{"formula": "Y2PdAl", "sg": "P4/mmm", "xc": "r²SCAN", "energy above the convex hull [meV per atom]": 75, "crystal binding energy relative to isolated atoms [eV/atom]": 4.61, "D(E_F) [per eV per atom]": 0.51, "bare linear specific-heat coefficient γ_b [mJ/(mol K²)]": 4.80, "calculated density [g cm⁻³]": 5.71}
{"formula": "Ag3TiS4", "sg": "P-43m", "xc": "r2SCAN+rVV10", "energy above the convex hull [meV per atom]": 116, "crystal binding energy relative to isolated atoms [eV/atom]": 3.86, "D(E_F) [per eV per atom]": 0.54, "bare linear specific-heat coefficient γ_b [mJ/(mol K²)]": 10.24, "calculated density [g cm⁻³]": 3.90}
{"formula": "Y2Pd3Al5", "sg": "Ibam", "xc": "r²SCAN", "energy above the convex hull [meV per atom]": 42, "crystal binding energy relative to isolated atoms [eV/atom]": 4.68, "D(E_F) [per eV per atom]": 0.39, "bare linear specific-heat coefficient γ_b [mJ/(mol K²)]": 9.1, "calculated density [g cm⁻³]": 5.70}
{"formula": "V6PdSb", "sg": "Pm-3", "xc": "r²SCAN", "energy above the convex hull [meV per atom]": 62, "crystal binding energy relative to isolated atoms [eV/atom]": 4.49, "D(E_F) [per eV per atom]": 1.13, "bare linear specific-heat coefficient γ_b [mJ/(mol K²)]": 21.36, "calculated density [g cm⁻³]": 7.52, "formation energy E_f calculated with spin–orbit coupling (SOC) [eV/atom]": -0.158}
{"formula": "Sr3Ga2", "sg": "P4/mbm", "xc": "r²SCAN", "energy above the convex hull [meV per atom]": 57, "crystal binding energy relative to isolated atoms [eV/atom]": 2.57, "D(E_F) [per eV per atom]": 0.78, "bare linear specific-heat coefficient γ_b [mJ/(mol K²)]": 9.20, "calculated density [g cm⁻³]": 3.86}
{"formula": "NiPd2Sn6", "sg": "P21/c", "xc": "r²SCAN", "energy above the convex hull [meV per atom]": 88, "crystal binding energy relative to isolated atoms [eV/atom]": 3.79, "D(E_F) [per eV per atom]": 0.37, "bare linear specific-heat coefficient γ_b [mJ/(mol K²)]": 7.74, "calculated density [g cm⁻³]": 8.53, "formation energy E_f calculated with spin–orbit coupling (SOC) [eV/atom]": -0.179}
{"formula": "Sr3Rh4Si4", "sg": "Immm", "xc": "r²SCAN", "energy above the convex hull [meV per atom]": 85, "crystal binding energy relative to isolated atoms [eV/atom]": 4.99, "D(E_F) [per eV per atom]": 0.33, "bare linear specific-heat coefficient γ_b [mJ/(mol K²)]": 8.5, "calculated density [g cm⁻³]": 5.97}
{"formula": "Zr3Rh2", "sg": "P4/mmm", "xc": "r²SCAN", "energy above the convex hull [meV per atom]": 47, "crystal binding energy relative to isolated atoms [eV/atom]": 6.25, "D(E_F) [per eV per atom]": 0.76, "bare linear specific-heat coefficient γ_b [mJ/(mol K²)]": 8.95, "calculated density [g cm⁻³]": 8.52}
{"formula": "Cu9(PO4)8", "sg": "P-1", "xc": "r²SCAN", "energy above the convex hull [meV per atom]": 87, "crystal binding energy relative to isolated atoms [eV/atom]": 4.70, "D(E_F) [per eV per atom]": 0.14, "bare linear specific-heat coefficient γ_b [mJ/(mol K²)]": 16.2, "calculated density [g cm⁻³]": 3.80}
{"formula": "SmNiGa4", "sg": "Cmcm", "xc": "r²SCAN", "energy above the convex hull [meV per atom]": 18, "D(E_F) [per eV per atom]": 0.31, "bare linear specific-heat coefficient γ_b [mJ/(mol K²)]": 4.38, "calculated density [g cm⁻³]": 7.85}
{"formula": "Mg2Ga6Ge", "sg": "Immm", "xc": "r²SCAN", "energy above the convex hull [meV per atom]": 161, "crystal binding energy relative to isolated atoms [eV/atom]": 2.66, "D(E_F) [per eV per atom]": 0.33, "bare linear specific-heat coefficient γ_b [mJ/(mol K²)]": 6.93, "calculated density [g cm⁻³]": 5.44}
{"formula": "LaAu2ZnGa", "sg": "I-4m2", "xc": "r²SCAN", "energy above the convex hull [meV per atom]": 27, "crystal binding energy relative to isolated atoms [eV/atom]": 3.69, "D(E_F) [per eV per atom]": 0.61, "bare linear specific-heat coefficient γ_b [mJ/(mol K²)]": 7.20, "calculated density [g cm⁻³]": 10.56, "formation energy E_f calculated with spin–orbit coupling (SOC) [eV/atom]": -0.696}
{"formula": "Co4Rh", "sg": "I4/m", "xc": "r²SCAN", "energy above the convex hull [meV per atom]": 25, "crystal binding energy relative to isolated atoms [eV/atom]": 4.86, "D(E_F) [per eV per atom]": 0.75, "bare linear specific-heat coefficient γ_b [mJ/(mol K²)]": 8.85, "calculated density [g cm⁻³]": 9.66}
{"formula": "HfTi5N6", "sg": "C2/m", "xc": "r²SCAN", "energy above the convex hull [meV per atom]": 21, "crystal binding energy relative to isolated atoms [eV/atom]": 6.79, "D(E_F) [per eV per atom]": 0.41, "bare linear specific-heat coefficient γ_b [mJ/(mol K²)]": 11.5, "calculated density [g cm⁻³]": 7.03, "formation energy E_f calculated with spin–orbit coupling (SOC) [eV/atom]": -1.917}
{"formula": "ZrTa", "sg": "P4/nmm", "xc": "r²SCAN", "energy above the convex hull [meV per atom]": 101, "crystal binding energy relative to isolated atoms [eV/atom]": 6.73, "D(E_F) [per eV per atom]": 1.23, "bare linear specific-heat coefficient γ_b [mJ/(mol K²)]": 5.82, "calculated density [g cm⁻³]": 10.98, "formation energy E_f calculated with spin–orbit coupling (SOC) [eV/atom]": 0.096}
{"formula": "YAuGe", "sg": "Imm2", "xc": "r²SCAN", "energy above the convex hull [meV per atom]": 45, "crystal binding energy relative to isolated atoms [eV/atom]": 4.68, "D(E_F) [per eV per atom]": 0.47, "bare linear specific-heat coefficient γ_b [mJ/(mol K²)]": 3.33, "calculated density [g cm⁻³]": 9.55, "formation energy E_f calculated with spin–orbit coupling (SOC) [eV/atom]": -0.901, "expt.": "YAuGe (P63mc): Sommerfeld coefficient 0.66 mJ/(mol K²) (down to 0.5 K, from the heat capacity, on a single crystal)"}
{"formula": "InNbTe2", "sg": "P-6m2", "xc": "r2SCAN+rVV10", "energy above the convex hull [meV per atom]": 105, "crystal binding energy relative to isolated atoms [eV/atom]": 3.98, "D(E_F) [per eV per atom]": 0.49, "bare linear specific-heat coefficient γ_b [mJ/(mol K²)]": 4.60, "calculated density [g cm⁻³]": 6.74, "formation energy E_f calculated with spin–orbit coupling (SOC) [eV/atom]": -0.372}
{"formula": "Rh2InGa2", "sg": "P4/mbm", "xc": "r²SCAN", "energy above the convex hull [meV per atom]": 89, "crystal binding energy relative to isolated atoms [eV/atom]": 4.32, "D(E_F) [per eV per atom]": 0.26, "bare linear specific-heat coefficient γ_b [mJ/(mol K²)]": 3.00, "calculated density [g cm⁻³]": 9.76}
{"formula": "TiTa3S6", "sg": "P6322", "xc": "r²SCAN", "energy above the convex hull [meV per atom]": 0.0, "crystal binding energy relative to isolated atoms [eV/atom]": 6.04, "D(E_F) [per eV per atom]": 0.08, "bare linear specific-heat coefficient γ_b [mJ/(mol K²)]": 1.9, "calculated density [g cm⁻³]": 7.20, "formation energy E_f calculated with spin–orbit coupling (SOC) [eV/atom]": -1.402}
{"formula": "CoCrTeO6", "sg": "P-31c", "xc": "r2SCAN+U", "energy above the convex hull [meV per atom]": 72, "D(E_F) [per eV per atom]": 0.27, "bare linear specific-heat coefficient γ_b [mJ/(mol K²)]": 5.67, "calculated density [g cm⁻³]": 5.77, "formation energy E_f calculated with spin–orbit coupling (SOC) [eV/atom]": -1.467}
{"formula": "La2CoC", "sg": "Immm", "xc": "r2SCAN+rVV10", "energy above the convex hull [meV per atom]": 17, "crystal binding energy relative to isolated atoms [eV/atom]": 5.46, "D(E_F) [per eV per atom]": 0.77, "bare linear specific-heat coefficient γ_b [mJ/(mol K²)]": 7.28, "calculated density [g cm⁻³]": 5.96}
{"formula": "Pd3Sn2Sb", "sg": "Cmcm", "xc": "r²SCAN", "energy above the convex hull [meV per atom]": 4, "crystal binding energy relative to isolated atoms [eV/atom]": 4.04, "D(E_F) [per eV per atom]": 0.47, "bare linear specific-heat coefficient γ_b [mJ/(mol K²)]": 6.60, "calculated density [g cm⁻³]": 9.28, "formation energy E_f calculated with spin–orbit coupling (SOC) [eV/atom]": -0.471}
{"formula": "ordered ScPtGa1.5Al0.5", "sg": "Cm", "xc": "r²SCAN", "energy above the convex hull [meV per atom]": 17, "crystal binding energy relative to isolated atoms [eV/atom]": 4.92, "D(E_F) [per eV per atom]": 0.35, "bare linear specific-heat coefficient γ_b [mJ/(mol K²)]": 3.32, "calculated density [g cm⁻³]": 8.77, "formation energy E_f calculated with spin–orbit coupling (SOC) [eV/atom]": -0.974}
{"formula": "La2Cu2In", "sg": "Cmmm", "xc": "r²SCAN", "energy above the convex hull [meV per atom]": 6, "crystal binding energy relative to isolated atoms [eV/atom]": 3.98, "D(E_F) [per eV per atom]": 0.77, "bare linear specific-heat coefficient γ_b [mJ/(mol K²)]": 9.10, "calculated density [g cm⁻³]": 7.07}
{"formula": "stannite Cu2HgGeTe4", "sg": "I-42m", "xc": "r2SCAN+rVV10", "energy above the convex hull [meV per atom]": 1, "crystal binding energy relative to isolated atoms [eV/atom]": 3.01, "D(E_F) [per eV per atom]": 0.03, "bare linear specific-heat coefficient γ_b [mJ/(mol K²)]": 0.56, "calculated density [g cm⁻³]": 6.71, "formation energy E_f calculated with spin–orbit coupling (SOC) [eV/atom]": -0.123, "expt.": "density 6.743 g/cm³ (tetragonal, calculated from X-ray cell)"}
{"formula": "Mg4IrPd3", "sg": "P4/mmm", "xc": "r²SCAN", "energy above the convex hull [meV per atom]": 8, "crystal binding energy relative to isolated atoms [eV/atom]": 3.92, "D(E_F) [per eV per atom]": 0.27, "bare linear specific-heat coefficient γ_b [mJ/(mol K²)]": 5.12, "calculated density [g cm⁻³]": 8.20, "formation energy E_f calculated with spin–orbit coupling (SOC) [eV/atom]": -0.628}
{"formula": "Y2Co2Al", "sg": "Immm", "xc": "r²SCAN", "energy above the convex hull [meV per atom]": 8, "crystal binding energy relative to isolated atoms [eV/atom]": 4.53, "D(E_F) [per eV per atom]": 0.42, "bare linear specific-heat coefficient γ_b [mJ/(mol K²)]": 4.95, "calculated density [g cm⁻³]": 5.60}
{"formula": "Rh5SnP", "sg": "P4/mmm", "xc": "r²SCAN", "energy above the convex hull [meV per atom]": 67, "crystal binding energy relative to isolated atoms [eV/atom]": 5.30, "D(E_F) [per eV per atom]": 0.72, "bare linear specific-heat coefficient γ_b [mJ/(mol K²)]": 11.90, "calculated density [g cm⁻³]": 10.76, "formation energy E_f calculated with spin–orbit coupling (SOC) [eV/atom]": -0.456}
{"formula": "SrIrInGa", "sg": "R3m", "xc": "r²SCAN", "energy above the convex hull [meV per atom]": 135, "crystal binding energy relative to isolated atoms [eV/atom]": 4.06, "D(E_F) [per eV per atom]": 0.35, "bare linear specific-heat coefficient γ_b [mJ/(mol K²)]": 3.24, "calculated density [g cm⁻³]": 7.96, "formation energy E_f calculated with spin–orbit coupling (SOC) [eV/atom]": -0.513}
{"formula": "hexagonal Ce2Ni7", "xc": "r²SCAN", "energy above the convex hull [meV per atom]": 0.0, "crystal binding energy relative to isolated atoms [eV/atom]": 4.82, "D(E_F) [per eV per atom]": 1.12, "bare linear specific-heat coefficient γ_b [mJ/(mol K²)]": 23.67, "calculated density [g cm⁻³]": 9.16}
{"formula": "ScTi2", "sg": "Pmmn", "xc": "r²SCAN", "energy above the convex hull [meV per atom]": 82, "crystal binding energy relative to isolated atoms [eV/atom]": 4.38, "D(E_F) [per eV per atom]": 0.69, "bare linear specific-heat coefficient γ_b [mJ/(mol K²)]": 4.86, "calculated density [g cm⁻³]": 3.97}
{"formula": "YMgPtAu", "sg": "F-43m", "xc": "r²SCAN", "energy above the convex hull [meV per atom]": 56, "crystal binding energy relative to isolated atoms [eV/atom]": 4.66, "D(E_F) [per eV per atom]": 0.52, "bare linear specific-heat coefficient γ_b [mJ/(mol K²)]": 4.88, "calculated density [g cm⁻³]": 10.7, "formation energy E_f calculated with spin–orbit coupling (SOC) [eV/atom]": -0.913}